First-principles data

## K2NiF4-type Ca2SiO4 [No. 139], vanadium on the Ca site, 1/10 substitution
hybrid DFT (HSE06) results
remark: doubtful: it includes the strain energy of another functional's geometry
substitution energy: 2.6 eV

## half-Heusler MgCuSb
DFT (r2SCAN) results
volume: 20 Å³ per atom
experimental value: volume 19.55 Å³/atom (diffraction)

## ErPdAs [No. 62]
DFT (r2SCAN) results
elastic constant (C11): 170 GPa
elastic constant (C12): 84.2 GPa
elastic constant (C13): 69.5 GPa
elastic constant (C22): 199 GPa
elastic constant (C23): 102 GPa
elastic constant (C33): 211 GPa

## ScPt2Zn [No. 123]
DFT (r2SCAN) results
nearest neighbours (Pt–Zn): 2.72 Å
nearest neighbours (Sc–Pt): 2.79 Å

## TaBTe [No. 166]
hybrid DFT (HSE06) results
computed band gap with spin-orbit coupling: 0.00 eV

## ScZrTe4 [No. 10]
r2SCAN+rVV10 results
bulk modulus: 30 GPa

## HfPd2Zn3 [No. 191]
DFT (r2SCAN) results
plasma frequency: 5.13 eV
rms Fermi velocity: 5.23 ×10⁵ m/s
resistivity times mean free path: 11.0 ×10⁻¹⁶ Ω m²
lowest plasma frequency: 4.56 eV
highest plasma frequency: 6.12 eV
resistivity times mean free path along best axis: 8.57 ×10⁻¹⁶ Ω m²

## Ni(111) on BiOCl(001) (matlockite structure)
r2SCAN+rVV10 with HSE06 band edges results
electron barrier: -0.07 eV

## Cs2Li2NpS4 [No. 12]
r2SCAN+rVV10 results
elastic constant (C11): 72.3 GPa
elastic constant (C12): 16.9 GPa
elastic constant (C13): 23.2 GPa
elastic constant (C22): 75.4 GPa
elastic constant (C23): 22.0 GPa
elastic constant (C33): 59.1 GPa

## MnSn4Te5 [I4], (110) surface, 6.9 Å film
EV93 results
remark: not the ground state
largest spin moment on one atom: 4.271 μB

## Ta2NbSe6 [C2/m]
r2SCAN+rVV10 results
wavelength (dip in reflectance): 430 nm
reflectance (dip in reflectance): 22 %

## CeP2S6 [No. 84]
r2SCAN+rVV10 results
electron mass (along c): 21 m_e

## Zn2SiO4 [R-3]
hybrid DFT (HSE06) results
computed band gap: 4.8 eV
experimental value: band gap 5.4 eV (willemite)

## TaPt3 [No. 221]
WC results
formation energy: -0.6 eV per atom

## Ca3C3Cl2 [No. 63]
DFT (r2SCAN) results
shear modulus: 27 GPa
Young's modulus: 71 GPa

## hexagonal close-packed Mg
DFT (LDA) results
density of states within about 0.4 eV of the Fermi level: 0.373 states/eV per atom